{"formula": "C8H16N2O8S2", "sg": "P-1", "xc": "rVV10", "remark": "doubtful: the cell isn't fully relaxed", "calculated electronic band gap [eV]": 3.12}
{"formula": "As2 La4 P1 Sb1", "sg": "P2/m", "xc": "r²SCAN+rVV10", "band center ε_5p − E_F of occupied Sb states [eV]": -1.51, "per-atom electron population of the occupied As(4s) states": 1.6, "band center ε_4s − E_F of occupied As states [eV]": -9.65, "per-atom electron population of the occupied As(4p) states": 3.9, "band center ε_4p − E_F of occupied As states [eV]": -1.66, "per-atom electron population of the occupied P(3p) states": 4.0}
{"formula": "Y2Mn2IrRuGe4", "sg": "C222", "xc": "r²SCAN+rVV10", "mean density of states in a window of roughly ±0.4 eV centred on E_F [states/eV per atom]": 0.367, "spin polarisation of the electronic states near the Fermi level [%]": 35.34, "largest atomic spin magnetic moment [μB]": 3.390}
{"formula": "intermetallic MnCo2Ga3", "sg": "P4/mmm", "xc": "r2SCAN", "shear modulus [GPa]": 64, "modulus of elasticity in tension [GPa]": 164}
{"formula": "lutetium copper magnesium arsenide LuCuMgAs2", "sg": "P3m1", "xc": "HSEsol", "calculated electronic band gap [eV]": 0.83}
{"formula": "intermetallic Y3AgZn2", "sg": "P4/mmm", "xc": "PET-MAD-S 1.6 (machine-learned potential)", "volume [Å^3/atom]": 23.1}
{"formula": "lanthanum vanadium oxide LaV3O9", "sg": "P2_1/m", "case": "silicon atom occupying a vanadium lattice site, Wyckoff 2e, x = 0.74, y = 0.25, z = 0.35", "xc": "r²SCAN with HSE06 band edges", "number of unpaired spins in charge state +1": 0.00, "number of unpaired spins in charge state 0": 1, "number of unpaired spins in charge state -1": 0.00}
{"formula": "barium aluminum silicide BaAl2Si2", "sg": "I4/mmm", "xc": "r²SCAN + SOC", "remark": "The undoped crystal's own electrons and holes change the coefficient by 10 μV/K or more up to 10²¹ per cm³ at 300 K, up to 10²¹ at 600 K and up to 10²¹ at 900 K, and the second set's often at heavier doping and lower temperature too. Those values hang on the overlap, and on giving electrons and holes the same relaxation time. r2SCAN can close a real gap. HSE06 gives these bands no gap", "undoped a-axis Seebeck coefficient at 300 K [uV/K]": -2, "undoped a-axis Seebeck coefficient at 600 K [uV/K]": -5, "undoped a-axis Seebeck coefficient at 900 K [uV/K]": -7, "Seebeck tensor component S_cc at 300 K without doping [uV/K]": 11, "Seebeck tensor component S_cc at 600 K without doping [uV/K]": 20, "Seebeck tensor component S_cc at 900 K without doping [uV/K]": 27}
{"formula": "Au1 La1 O1 S1", "sg": "P2_1", "xc": "r2SCAN", "average net Bader charge per La atom [e]": 2.07, "average net Bader charge per Au atom [e]": 0.04, "average net Bader charge per O atom [e]": -1.36, "average net Bader charge per S atom [e]": -0.75}
{"formula": "intermetallic RuAl7", "sg": "P2/m", "xc": "SCAN", "calculated electronic band gap [eV]": 0.00}
{"formula": "Hf2ZrPt4Sb4", "sg": "I-42m", "xc": "r²SCAN shifted to the HSE06 gap", "n_o(589 nm)": 5.18, "real part of the refractive index for E ∥ c at 589 nm": 5.05}
{"formula": "Ba3SrBi2S", "sg": "Immm", "xc": "r²SCAN+rVV10", "electron effective mass along [010] [m0]": 0.20, "electron m* (∥ a) [m0]": 0.27, "m_e*[001] [m0]": 1.0}
{"formula": "cobalt scandium iridium oxide CoSc2IrO8", "sg": "Cmmm", "xc": "r²SCAN+U", "magnetic moment [μ_B/atom]": 0.17}
{"formula": "Ba1 Cu1 F1 Te1", "sg": "P4/nmm", "xc": "r2SCAN", "directionally averaged high-frequency permittivity": 6.14}
{"formula": "cesium calcium copper fluoride Cs2CaCu3F12", "sg": "R-3m", "xc": "r2SCAN", "magnetic moment [μ_B/atom]": 0.08}
{"formula": "strontium tin selenide Sr2SnSe5", "sg": "P2_12_12", "xc": "r2SCAN", "lattice constant a [Å]": 12.169, "unit-cell parameter b [Å]": 16.726, "unit cell dimension c [Å]": 8.695, "expt.": "a = 12.057, b = 16.583, c = 8.639 Å (293 K, diffraction, on the paper's own axes)"}
{"formula": "copper magnesium tin sulfide Cu2MgSnS4", "sg": "I-42m", "xc": "HSE06", "calculated electronic band gap [eV]": 1.52, "expt.": "band gap = 1.6 eV"}
{"formula": "Sb18Se82 glass", "xc": "r²SCAN+rVV10", "material density [g cm⁻³]": 4.658, "modulus of elasticity in tension [GPa]": 15.221, "mean bond length ⟨d⟩ [Å]": 2.503}
{"formula": "CoSi/CdS (0001) Schottky junction", "xc": "r2SCAN", "areal energy density of the interface [J/m^2]": 1.70}
{"formula": "calcium cobalt aluminum oxide Ca2CoAlO5", "sg": "P1", "xc": "r²SCAN+U", "m_e* at 2° from a [m0]": 1.3, "effective electron mass along a direction 5° from [010] [m0]": 2.4, "conduction-band effective mass at 4° from the normal to the (001) plane [m0]": 5.0}
{"formula": "IrBi3", "sg": "Im-3", "xc": "r²SCAN+rVV10", "remark": "metallic, and in good metals electrons carry most of the heat", "Pugh's ductility index (B/G)": 1.87, "compressional wave velocity [km/s]": 3.58, "transverse elastic wave velocity v_t [km/s]": 2.00, "average sound velocity [km/s]": 2.22, "Debye temperature (Θ_D) [K]": 217, "minimum lattice thermal conductivity [W/(m K)]": 0.45}
{"formula": "Ca2Fe(PO4)2·4H2O", "sg": "P-1", "xc": "r²SCAN+U", "local magnetic moment on Fe [μB]": 3.44}
{"formula": "Pb3S2Te", "sg": "P-3m1", "xc": "PBEsol", "min. optical phonon freq. at Γ (imag. as negative) [cm^-1]": 41.40, "directionally averaged lattice thermal conductivity κ_L at 300 K [W/(m K)]": 1.072, "lattice contribution to the thermal conductivity normal to the c axis at 300 K [W/(m K)]": 1.072, "c-axis phonon thermal conductivity κ_ph at T = 300 K [W/(m K)]": 1.070, "average lattice thermal conductivity of the isotopically pure crystal at 300 K [W/(m K)]": 1.072}
{"formula": "intermetallic Ca2AuGa7(100) surface", "sg": "P4mm", "case": "CaAuGa3-terminated, with CaGa4 beneath and, on the other side, CaGa4-terminated, with CaAuGa3 beneath", "xc": "r2SCAN", "surface energy γ̄ (mean of top and bottom surfaces) [J/m^2]": 0.86, "average tensile surface stress (τ_11 + τ_22)/2 [N/m]": 2.0}